{"formula": "Zr2Ba3S7", "sg": "Cmmm", "xc": "r2SCAN", "r2SCAN gap without the coupling [eV]": 0.69, "expt.": "Zr2Ba3S7 (P42/mnm): band gap = 1.28 eV (single crystal, 295 K, photoluminescence peak)"}